* bismuth copper oxysulfide (No. 129): DFT-r2SCAN computed Eg^dir 0.85 eV, computed band gap including spin-orbit coupling 0.37 eV; vs experimental value: band gap 1.07 eV (approximate), band gap 1.1 eV (tetragonal ZrCuSiAs type, powder, 300 K, UV-Vis diffuse reflectance)